Ga$_{2}$NP [P3m1] by PET-OMAD-S (machine-learned potential) → lowest zone-center optical phonon frequency (negative if imaginary) 91.36 cm^-1, directionally averaged linear coefficient of thermal expansion (CTE) at room temperature 5.225 ppm/K, linear thermal expansion coefficient perpendicular to the c axis at room temperature 1.522 ppm/K, linear expansion coefficient α$_{∥c}$ at room temperature 12.63 ppm/K, macroscopic Grüneisen parameter at room temperature 0.763, heat capacity C$_{p}$ at room temperature 82.72 J/(mol K)
Li$_{2}$Ni$_{2}$CoO$_{5}$ [C2/m] by PBEsol, harmonic → edge ratio ν$_{high}$/ν$_{low}$ of the lowest-frequency vibrational band gap calculated with PBEsol (1 if no gap opens) 1, E$_{ZPE}$ from PBEsol phonons 64.4 meV/atom, vibrational entropy at 298 K (PBEsol) 171 J/(mol K)
CsRb$_{2}$K$_{2}$Br$_{5}$ [Immm] by PBEsol, harmonic → edge ratio ν$_{high}$/ν$_{low}$ of the lowest-frequency vibrational band gap calculated with PBEsol (1 if no gap opens) 1, E$_{ZPE}$ from PBEsol phonons 13.5 meV/atom, vibrational entropy at 298 K (PBEsol) 533 J/(mol K), harmonic lattice specific heat at 298 K computed with the PBEsol functional 247 J/(mol K)
CaWO4 [I41/a] by PET-OMAD-S (machine-learned potential) → lowest zone-center optical phonon frequency (negative if imaginary) 72.25 cm^-1, directionally averaged linear coefficient of thermal expansion (CTE) at room temperature 10.86 ppm/K, macroscopic Grüneisen parameter at room temperature 1.074, heat capacity C$_{p}$ at room temperature 115.14 J/(mol K), S(298.15 K) 131.58 J/(mol K); vs measured: linear thermal expansion coefficient 14.1 10⁻⁶/K (scheelite, polycrystal, 298 to 1123 K, dilatometry), Grüneisen parameter 1.13 (tetragonal, 295 K, Hill average of single-crystal elastic constants), heat capacity 114.1 J/(mol K) (single crystal, 298.15 K, adiabatic calorimetry), standard entropy 126.4 J/(mol K) (298.15 K, evaluated compilation)
indium(III) phosphide (InP), external pressure of 2 GPa by DFT (LDA) → directionally averaged linear coefficient of thermal expansion (CTE) at room temperature 2.885 ppm/K, macroscopic Grüneisen parameter at room temperature 0.451, heat capacity C$_{p}$ at room temperature 44.78 J/(mol K), S(298.15 K) 63.12 J/(mol K); vs measured: InP (F-43m) at ambient pressure: Grüneisen parameter 0.6 (high-temperature value, thermal expansion), standard entropy 59.8 J/(mol K) (298 K); InP (cubic, F-43m) at ambient pressure: heat capacity 45.44 J/(mol K); InP (zincblende, F-43m) at ambient pressure: linear thermal expansion coefficient 4.5 10⁻⁶/K (298 K)
rock-salt LiBr [Fm-3m] by PET-OMAD-S (machine-learned potential) → directionally averaged linear coefficient of thermal expansion (CTE) at room temperature 38.37 ppm/K, macroscopic Grüneisen parameter at room temperature 1.734, heat capacity C$_{p}$ at room temperature 49.94 J/(mol K), S(298.15 K) 72.44 J/(mol K); vs measured: linear thermal expansion coefficient 50 10⁻⁶/K (NaCl type), Grüneisen parameter 1.94 (NaCl structure, from thermal data), heat capacity 48.91 J/(mol K) (298 K), standard entropy 74.3 J/(mol K) (298 K)
MnNi$_{3}$Be$_{4}$ [I4/mmm], element: Be by PBEsol, harmonic → edge ratio ν$_{high}$/ν$_{low}$ of the lowest-frequency vibrational band gap calculated with PBEsol (1 if no gap opens) 1.66, E$_{ZPE}$ from PBEsol phonons 65.2 meV/atom, vibrational entropy at 298 K (PBEsol) 144.8 J/(mol K), phonon band centre of the Be sublattice (DFT-PBEsol) 482 cm^-1, mean force constant of Be (PBEsol) 128 N/m, PBEsol rms displacement of Be along one axis at 0 K 0.0652 Å
Sr$_{2}$HgF$_{6}$ [P-62m] by r2SCAN, harmonic, at constant volume → lattice specific heat at 298 K in the harmonic approximation (r2SCAN) 204.3 J/(mol K)
LiRhGa2 [Fm-3m] by DFT (LDA) → lowest zone-center optical phonon frequency (negative if imaginary) 172.7 cm^-1, directionally averaged linear coefficient of thermal expansion (CTE) at room temperature 13.84 ppm/K, macroscopic Grüneisen parameter at room temperature 1.918, heat capacity C$_{p}$ at room temperature 93.44 J/(mol K), S(298.15 K) 125.64 J/(mol K)
ZrNbC$_{2}$ [P4/mmm] by DFT-PBEsol → directionally averaged linear coefficient of thermal expansion (CTE) at room temperature 5.874 ppm/K, macroscopic Grüneisen parameter at room temperature 1.845, heat capacity C$_{p}$ at room temperature 75.84 J/(mol K), S(298.15 K) 67.88 J/(mol K)
KLaO$_{2}$ [R-3m] by DFT-PBEsol → lowest zone-center optical phonon frequency (negative if imaginary) 88.81 cm^-1, directionally averaged linear coefficient of thermal expansion (CTE) at room temperature 14.22 ppm/K, linear thermal expansion coefficient perpendicular to the c axis at room temperature 9.313 ppm/K, linear expansion coefficient α$_{∥c}$ at room temperature 24.05 ppm/K, macroscopic Grüneisen parameter at room temperature 1.409, heat capacity C$_{p}$ at room temperature 91.56 J/(mol K)
AgBiGe3Te5 [R3m], temperature: 600 by PET-OMat, anharmonic (SCPH), on a structure that the potential relaxed and DFT didn't → SCPH phonon free energy at 600 K using a machine learning interatomic potential -265.1 meV/atom, vibrational entropy at 600 K from SCPH with a machine-learning potential 676 J/(mol K)
NaCl-type barium monoxide (BaO) by DFT-PBEsol → directionally averaged linear coefficient of thermal expansion (CTE) at room temperature 15.27 ppm/K, macroscopic Grüneisen parameter at room temperature 1.918, heat capacity C$_{p}$ at room temperature 48.24 J/(mol K), S(298.15 K) 72.48 J/(mol K); vs measured: linear thermal expansion coefficient 17.8 10⁻⁶/K (cubic), Grüneisen parameter 1.56, heat capacity 47.28 J/(mol K) (rock salt, 298 K), standard entropy 70.42 J/(mol K) (298 K)
BaCu$_{2}$SeS [P4/nmm] by r2SCAN, quasi-harmonic to first order, at constant pressure, with the electrons' part, if any → constant-pressure heat capacity C$_{p}$ at room temperature computed with the r2SCAN functional 127.0 J/(mol K)
Ta [Im-3m], at 8 GPa by DFT-PBEsol → directionally averaged linear coefficient of thermal expansion (CTE) at room temperature 5.801 ppm/K, macroscopic Grüneisen parameter at room temperature 1.695, heat capacity C$_{p}$ at room temperature 25.25 J/(mol K), S(298.15 K) 39.60 J/(mol K); vs measured: Ta (Im-3m) at ambient pressure: Grüneisen parameter 1.75 (293 K, from expansion), heat capacity 25.7 J/(mol K) (at STP), standard entropy 41.5 J/(mol K) (298.15 K, evaluated compilation); Ta (body-centered cubic, Im-3m) at ambient pressure: linear thermal expansion coefficient 6.5 10⁻⁶/K
3R-calcium digermanide (CaGe2) by DFT-PBEsol → S(298.15 K) 101.67 J/(mol K)
La$_{3}$SbSe$_{2}$ [P6$_{3}$/mmc] by PBEsol, harmonic → edge ratio ν$_{high}$/ν$_{low}$ of the lowest-frequency vibrational band gap calculated with PBEsol (1 if no gap opens) 1, E$_{ZPE}$ from PBEsol phonons 22.2 meV/atom, vibrational entropy at 298 K (PBEsol) 243.6 J/(mol K)
GaBP$_{2}$ [P-4m2] by PET-OMAD-S (machine-learned potential) → lowest zone-center optical phonon frequency (negative if imaginary) 157.9 cm^-1, directionally averaged linear coefficient of thermal expansion (CTE) at room temperature 4.560 ppm/K, linear thermal expansion coefficient perpendicular to the c axis at room temperature 3.129 ppm/K, linear expansion coefficient α$_{∥c}$ at room temperature 7.422 ppm/K, macroscopic Grüneisen parameter at room temperature 0.758, heat capacity C$_{p}$ at room temperature 77.00 J/(mol K)
D022 titanium trialuminide (TiAl3), external pressure of 3 GPa by DFT-PBEsol → lowest zone-center optical phonon frequency (negative if imaginary) 211.1 cm^-1, directionally averaged linear coefficient of thermal expansion (CTE) at room temperature 9.455 ppm/K, linear thermal expansion coefficient perpendicular to the c axis at room temperature 9.504 ppm/K, linear expansion coefficient α$_{∥c}$ at room temperature 9.358 ppm/K, macroscopic Grüneisen parameter at room temperature 1.460, heat capacity C$_{p}$ at room temperature 88.80 J/(mol K); vs measured: TiAl3 (I4/mmm) at ambient pressure: linear thermal expansion coefficient 14 10⁻⁶/K; TiAl3 (I4/mmm) at ambient pressure: linear thermal expansion coefficient 10.65 10⁻⁶/K (293 to 1143 K), heat capacity 98.38 J/(mol K) (298 K)
PbMgGe2O6 [R-3] by a learned potential, harmonic, on a structure that the potential relaxed and DFT didn't → edge ratio ν$_{high}$/ν$_{low}$ of the lowest-lying vibrational band gap predicted by an ML potential (1 for a gapless spectrum) 1.03, MLIP zero-point energy E$_{ZPE}$ 75.1 meV/atom, vibrational entropy at 298 K from a machine-learning potential 174 J/(mol K)
L12 hafnium trialuminide (HfAl3) by DFT-PBEsol → lowest zone-center optical phonon frequency (negative if imaginary) 199.6 cm^-1, directionally averaged linear coefficient of thermal expansion (CTE) at room temperature 11.37 ppm/K, macroscopic Grüneisen parameter at room temperature 1.664, heat capacity C$_{p}$ at room temperature 92.68 J/(mol K), S(298.15 K) 108.04 J/(mol K)
molybdenum (Mo), external pressure of 7.5 GPa by PET-OMAD-S (machine-learned potential) → directionally averaged linear coefficient of thermal expansion (CTE) at room temperature 4.974 ppm/K, macroscopic Grüneisen parameter at room temperature 1.674, heat capacity C$_{p}$ at room temperature 23.26 J/(mol K), S(298.15 K) 27.93 J/(mol K); vs measured: Mo (Im-3m) at ambient pressure: linear thermal expansion coefficient 4.9 10⁻⁶/K (fibre), Grüneisen parameter 1.57 (293 K, from expansion), standard entropy 28.7 J/(mol K) (298.15 K, evaluated compilation); Mo (bcc, Im-3m) at ambient pressure: heat capacity 23.5 J/(mol K)
Fe$_{3}$Ni$_{2}$B$_{4}$ [Immm] by PBEsol, quasi-harmonic to first order, at constant pressure, with the electrons' part, if any → PBEsol specific heat at constant pressure at room temperature 175.5 J/(mol K)
MgTe [F-43m] by DFT-PBEsol → directionally averaged linear coefficient of thermal expansion (CTE) at room temperature 3.801 ppm/K, macroscopic Grüneisen parameter at room temperature 0.356, heat capacity C$_{p}$ at room temperature 47.00 J/(mol K), S(298.15 K) 77.62 J/(mol K); vs measured: MgTe (phase not stated): standard entropy 74.48 J/(mol K) (298.15 K)
NaYSe$_{2}$ [R-3m] by DFT (LDA) → lowest zone-center optical phonon frequency (negative if imaginary) 129.2 cm^-1, directionally averaged linear coefficient of thermal expansion (CTE) at room temperature 17.29 ppm/K, linear thermal expansion coefficient perpendicular to the c axis at room temperature 12.98 ppm/K, linear expansion coefficient α$_{∥c}$ at room temperature 25.92 ppm/K, macroscopic Grüneisen parameter at room temperature 1.397, heat capacity C$_{p}$ at room temperature 97.80 J/(mol K)
silver indium telluride (AgInTe2) [I-42d] by PET-OMAD-S (machine-learned potential) → directionally averaged linear coefficient of thermal expansion (CTE) at room temperature 11.07 ppm/K, macroscopic Grüneisen parameter at room temperature 1.088, heat capacity C$_{p}$ at room temperature 98.32 J/(mol K), S(298.15 K) 188.36 J/(mol K); vs measured: linear thermal expansion coefficient 4.3 10⁻⁶/K (chalcopyrite, polycrystal)
rock-salt hafnium monocarbide (HfC) [Fm-3m] by DFT-PBEsol → directionally averaged linear coefficient of thermal expansion (CTE) at room temperature 5.346 ppm/K, macroscopic Grüneisen parameter at room temperature 1.603, heat capacity C$_{p}$ at room temperature 37.90 J/(mol K), S(298.15 K) 38.84 J/(mol K); vs measured: linear thermal expansion coefficient 6.59 10⁻⁶/K (polycrystal, 298 to 885 K, interferometric dilatometry), heat capacity 38.2 J/(mol K), standard entropy 41.21 J/(mol K) (298 K)
Co₄NaSe₄ [Cmmm, #65], double counting: fixed, kelvin: 600 by PBEsol+DMFT at 600 K with a fixed double counting → magnetic-ion character at the poorer band edge in DMFT, set to 0 if gapless or if a wide band determines the gap 0.0 %, electronic heat capacity coefficient by DMFT 87.3 mJ/(mol K²)
La$_{4}$P$_{3}$Te [Pm-3m] by PET-OMAD-S (machine-learned potential) → directionally averaged linear coefficient of thermal expansion (CTE) at room temperature 9.635 ppm/K, macroscopic Grüneisen parameter at room temperature 1.633, heat capacity C$_{p}$ at room temperature 195.20 J/(mol K), S(298.15 K) 320.72 J/(mol K)
Sc2AlSi2 [P4/mbm] by PBEsol, quasi-harmonic to first order, at constant pressure → PBEsol specific heat at constant pressure at room temperature 112.5 J/(mol K)
SiGe [R-3m] by DFT-PBEsol → S(298.15 K) 50.84 J/(mol K)
In$_{3}$GaP$_{4}$ [P-4m2] by PET-OMAD-S (machine-learned potential) → lowest zone-center optical phonon frequency (negative if imaginary) 59.77 cm^-1, directionally averaged linear coefficient of thermal expansion (CTE) at room temperature 4.937 ppm/K, macroscopic Grüneisen parameter at room temperature 0.653, heat capacity C$_{p}$ at room temperature 180.48 J/(mol K), S(298.15 K) 248.96 J/(mol K)